DFT results

Compound & Space group & Case & Method & Remark & ε_s & experiment \\
\hline
calcio-olivine (Ca2SiO4) & - & - & hybrid DFT (HSE06) & - & 8 & - \\
ordered Ba0.5Sr0.5ZrSe0.5S2.5 & P21/m & - & r²SCANh & - & 24 & - \\
LiH & R3m & -3% biaxial strain in the (0001) plane & DFT (PBEsol) & - & 12 & unstrained LiH (Fm-3m): static permittivity = 12.9 \\
xenotime YPO4 & I41/amd & - & hybrid DFT (HSE06) & - & 9 & static permittivity = 8.1 (xenotime, natural mineral) \\
Ga4GeSb2Te & I-42m & - & DFT (r2SCAN) & - & 17 & - \\
RbTiBr3 & P-1 & - & r²SCAN+U+rVV10 and HSE06 & - & 8 & - \\
Ba2Fe(BO3)2 & P-1 & - & r²SCAN+U and HSE06 & - & 12 & - \\
Ag2ZrF6 & P42/mnm & - & DFT (r2SCAN) & has imaginary modes & 8 & - \\